Calculated properties

When antifluorite K$_2$Te (-1% (001) biaxial strain) is calculated with HSE06 hybrid DFT, the calculated energy band gap is 2.9 eV.
We ran GW (G0W0@PBEsol) on frankdicksonite (BaF$_2$) (2 GPa) and found that its calculated energy band gap is 9.9 eV. In the lab, BaF2 (Fm-3m) at ambient pressure shows a band gap of 10.5 eV.
We ran r²SCAN0 on rhombohedral LuRb$_3$Br$_6$ in R3, rhombohedral and found that its calculated energy band gap is 6.7 eV.
We ran PBE0 on tetragonal GeSi$_7$ in P-4m2, tetragonal (-3% (001) biaxial strain, out-of-plane dimension fixed) and found that its calculated energy band gap is 1.5 eV.
We ran GW (G0W0@PBE) on LiF in Fm-3m (+1% biaxial strain in the (111) plane, other dimensions held) and found that its calculated energy band gap is 13.3 eV. As measured, unstrained LiF (NaCl structure, Fm-3m) has a band gap of 13.6 eV.
We ran GGA-PBEsol on rock-salt PbTe (3 GPa) and found that its calculated energy band gap is 0.5 eV. Experiment gives PbTe (Fm-3m) at ambient pressure a band gap of 0.31 eV (direct).
We ran r²SCAN+U on cubic FeNa$_2$KF$_6$ in Fm-3m, cubic and found that its calculated energy band gap is 4.0 eV.
When rhombohedral LiGeSbTe$_3$ in R3m, rhombohedral is calculated with HSE06 hybrid DFT, the calculated energy band gap is 1.2 eV.
We ran r2SCAN meta-GGA on cubic Ni$_3$YB in Pm-3m, cubic and found that its calculated energy band gap is 0.0 eV.
We ran DFT-LDA on θ-Ga$_2$Cu in P4/mmm, tetragonal (+1.5% (001) biaxial strain) and found that its calculated energy band gap is 0.0 eV.
We ran HSE06 hybrid DFT on cubic TaThN$_3$ in Pm-3m, cubic and found that its calculated energy band gap is 0.9 eV.
When a two-dimensional crystal of WSSe is calculated with HSE06 hybrid DFT, the calculated energy band gap is 2.4 eV.